Calculated properties

We ran DFT-r2SCAN on Y3Zn3Ge2 (yttrium zinc germanide) (space group Cmcm, #63) and found that its wavelength of the dip in R(λ) is 420 nm and its minimum reflectance of the dip is 38 %.
When MnNi6Zn intermetallic (space group P-6m2, #187) (-3.6% [1-100] uniaxial strain, lateral dimensions fixed) is calculated with OFR2, the net magnetic moment μ is 0.8 Bohr magnetons per atom.
We ran DFT-r2SCAN on SrAuAl6 intermetallic (space group P4/mmm, #123) and found that its formation enthalpy is -0.3 eV atom⁻¹.
We ran DFT-HSE06 on K3Mg2PuCl9 (space group C2/m) and found that its calculated minimum vertical gap between the valence and conduction bands is 1.24 eV.
When GeHfO8Ti2 (space group Cmmm, #65) is calculated with DD-RSH-CAM, the calculated smallest valence-to-conduction band gap at the same k-point is 4.405 eV.
We ran r2SCAN+rVV10 on BSe3W (space group R3m, #160) and found that its bulk modulus B is 52 GPa.
When antiperovskite Mg3NSb is calculated with DD-r2SCANH with spin-orbit coupling, the calculated band-gap energy is 1.5 eV. Experiment gives Mg3NSb (Pm-3m) a smallest direct gap of 1.3 eV (film, 295 K, optical absorption onset).
We ran DFT-HSE06 on Li2BeF4 (space group R-3) and found that its ε_inf is 1.74, its index of refraction is 1.32, its birefringence δ is 0.005, its reflectivity below the band gap is 0.019 and its electronic polarisability is 3.54 Å³ per formula unit. In the lab, it shows a refractive index of 1.3 (rhombohedral) and a size of the birefringence of 0.006 (rhombohedral).
We ran r2SCAN + SOC on CdI2-type hafnium disulfide (remark: The undoped crystal's own electrons and holes change the coefficient by 10 μV/K or more up to 10¹⁸ per cm³ at 900 K, and the second set's often at heavier doping and lower temperature too. Those values hang on the gap, and on giving electrons and holes the same relaxation time. r2SCAN usually makes a gap too narrow. HSE06 gives these bands a gap of 1.84 eV) and found that its intrinsic σ/τ along the a axis at 600 K is 4.2e-05 ×10¹⁸ per Ω m s, its intrinsic σ/τ along the a axis at 900 K is 0.0062 ×10¹⁸ per Ω m s, its intrinsic σ/τ along c at 600 K is 4.8e-05 ×10¹⁸ per Ω m s and its intrinsic σ/τ along c at 900 K is 0.0054 ×10¹⁸ per Ω m s.
We ran r2SCAN+U on a (010) slab of Y2MgVO6 (yttrium magnesium vanadium oxide) (space group P2_1/c, #14) (top layer 2 O, then Y) and found that its sphere-integrated magnetisation of the outermost vanadium atoms is 0.72 μB.
When ScZrFeIr intermetallic (space group F-43m, #216) is calculated with r2SCAN + SOC, the local orbital moment on Ir for spin quantisation along the c axis is 0.024 μB.
We ran r2SCAN+U+rVV10 on Tl2TiCl5 (thallium titanium chloride) (space group Pmmm, #47) and found that its hole effective mass along the b axis is 5.5 m0 and its hole effective mass along [100] is 8.8 m0.
When potassium tetrachlorocobaltate (space group P2_1/c, #14) is calculated with r2SCAN+U+rVV10, the elastic stiffness constant C44 is 8.6 GPa, the elastic stiffness constant C55 is 9.4 GPa, the elastic stiffness constant C66 is 8.0 GPa, the elastic stiffness constant C15 is 2.4 GPa, the elastic stiffness constant C25 is 0.1 GPa and the elastic stiffness constant C35 is -2.2 GPa.
We ran DFT-HSE06 on Fe3Co6Ni2Pd4 (space group P1) and found that its calculated band-gap energy is 0.0 eV.
When Ti3Ir2Sn3 intermetallic (space group P-62m, #189) is calculated with DFT-r2SCAN, the DOS at EF with SOC is 0.58 per eV per atom.
When monolayer Bi2Se3 on a Cu(100) electrode is calculated with r2SCAN+rVV10 with HSE06 band edges (remark: the sheet didn't stay whole; this method failed a lab check: a barrier's change between two contacts, against spectra), the hole injection barrier is 1.61 eV.
We ran OFR2 on CsCl-type InRh (-1.6% isotropic strain within the (110) plane) and found that its D(E) averaged from about 0.2 eV below to about 0.2 eV above EF is 0.556 states/eV per atom, its Fermi-surface average of vF is 4.206 10⁵ m/s, its strain energy is 8.219 meV/atom and its mean in-plane normal stress in the tension-positive convention is -4.643 GPa.
We ran r2SCAN+rVV10 on BaDyCuTe3 (barium dysprosium copper telluride) (space group Cmcm, #63) (temp. 300 K) and found that its frequency at which the normalised accumulated lattice thermal conductivity reaches 50% is 34 cm⁻¹ and its frequency at which the normalised accumulated lattice thermal conductivity reaches 90% is 89 cm⁻¹.
When BaPdRuGe2 (barium palladium ruthenium germanide) (space group I-4m2, #119) is calculated with DFT-PBEsol (remark: doubtful), the c is 11.88 Å.
When n-type carriers in ScInF4 (scandium indium fluoride) (space group C2/c, #15) is calculated with r2SCAN + SOC, the S (600 K, doping 1e+18 cm⁻³) is -732 μV K⁻¹, the S (600 K, doping 1e+19 cm⁻³) is -534 μV K⁻¹, the S (600 K, doping 1e+20 cm⁻³) is -336 μV K⁻¹ and the S (600 K, doping 1e+21 cm⁻³) is -153 μV K⁻¹.
When gold hopping between interstitial positions in ordered Si0.5Ge0.5 (ordered zinc-blende, q=-1) is calculated with DFT-r2SCAN, the migration energy for three-dimensional diffusion is 0.65 eV.
When C23H28N2O5 (space group C2) is calculated with r2SCAN+rVV10, the hydrostatic pressure coefficient of the energy gap is -82.2 meV/GPa, the calculated band-gap deformation potential dE_g/d ln V is 0.81 eV, the calculated dE_g^dir/d ln V is -0.21 eV and the bulk modulus (K) is 9.9 GPa.
When lanthanum chromate(V) (space group I4_1/amd, #141) is calculated with r2SCAN+U, the mean La Bader volume is 17.8 Å3, the mean Cr Bader volume is 7.8 Å3 and the mean O Bader volume is 16.1 Å3.
When BiBrCaTe2 (space group C2/m, #12) is calculated with DFT-PBEsol, the formation enthalpy is -1.0 eV atom⁻¹.